Calculated properties

compound  symmetry  case  method  remark  result  experimental value
FePtP  P4/nmm  -  r²SCAN  -  mean interband ε2 from 800 to 2500 nm 31  -
AsB2N  P-4m2, #115  at p = 5 GPa  r²SCAN  without LO-TO splitting  top optical phonon 876 cm⁻¹  -
Ag3FeF7  Cmmm  -  r²SCAN+U  -  density 5.47 g/cm³  -
Sr2Sn3 intermetallic  Immm, #71  -  r²SCAN  -  absorption of a small sphere in water (400 to 700 nm) 16 μm²/μm³; absorption of a small sphere in water (700 to 1350 nm) 5.1 μm²/μm³  -
PdPtIn2 intermetallic  Fm-3m, #225  -  r²SCAN  -  absorption of a small sphere in water (400 to 700 nm) 27 μm²/μm³; absorption of a small sphere in water (700 to 1350 nm) 3.5 μm²/μm³  -
silver cobalt selenide AgCoSe4  P2/m, #10  -  r²SCAN  -  permittivity at 633 nm (ε1) -0.24; permittivity at 633 nm (ε2) 15  -
Ti4ON  I41md  -  r²SCAN  -  unscreened plasma energy of free electrons 3.80 eV; least unscreened plasma energy over polarisations 3.02 eV; lowest plasmon 7.47 eV; sunlight absorbed by an opaque piece 45 %; daylight through a 10 nm film 23 %; width of hyperbolic range 0.00 eV  -
AgO8S2Sn  R-3, #148  -  r²SCAN  -  hole mass (in the ab plane) 7.0 m_e  -
Mn5O12Si3 garnet  -  -  HSE  -  bulk modulus 149 GPa  bulk modulus = 151.6 GPa (garnet (blythite), isothermal, high-pressure X-ray diffraction)
C8H18N12  P-1, #2  -  r²SCAN+rVV10  -  energy of formation -0.04 eV per atom  -
TaNi3 intermetallic  Pmmn, #59  -  r²SCAN  -  volume 12.0 Å³ per atom  volume = 12.34 Å³/atom (diffraction)
LaAu4Ga4 intermetallic  P4_2/nmc, #137  -  r²SCAN  -  resistivity times mean free path along worst axis 23.6 ×10⁻¹⁶ Ω m²  -
CdZnTe2(112) [zincblende (110)]/HfPdSn(110) interface, lattice match 2  -  -  r²SCAN+rVV10  -  work of separation 1.86 J/m²; shortest distance across 2.62 Å; interface dipole -0.335 eV  -
Bi7O5F11  C2  -  HSE06, corrected for spin-orbit coupling  it relaxed far from the starting structure  theoretical band gap 4.73 eV  band gap = 4.05 eV (UV-vis diffuse reflectance)
silver tantalum selenide AgTaSe3  Cmcm, #63  -  r²SCAN  -  energy of formation -0.61 eV per atom  -
layered Li2MnO3  C2/m  neutral Li vacancy, Li-rich  r²SCAN  -  defect formation energy 4.92 eV  -